Calculated properties

With GLLB-SC, we obtain for Zn$_{2}$PN$_{3}$ (space group Cmc2$_{1}$, No. 36) (+2.4% uniaxial strain along [100], other dimensions held) a calculated band-gap energy of 4.02 eV. In the lab, unstrained Zn2PN3 (Cmc21) shows a band gap of 3.8 eV (powder, 295 K, diffuse reflectance).

Calculations on a neutral C vacancy (site 8 of 8) in W$_{3}$Si$_{5}$C$_{8}$ (space group Pm, No. 6) (64-atom cell) with HSE06 hybrid DFT yield an average DOS within approximately ±0.4 eV of the Fermi level of 0.231 states/eV per atom.

With r2SCAN meta-GGA, we obtain for V6GaSi (space group Pm-3) a shear modulus G of 76.7 GPa, a Young's modulus of elasticity of 203 GPa, a Poisson's ratio of 0.32, a mass per unit volume of 6.39 g/cm3, an inverse volume compressibility of 193 GPa and a Ranganathan–Ostoja-Starzewski anisotropy index of 0.23.

With rVV10, we obtain for an ultrathin sheet of SnZnSSe (space group P3m1, No. 156) (3 layers) a cleaving energy of 0.37 J/m².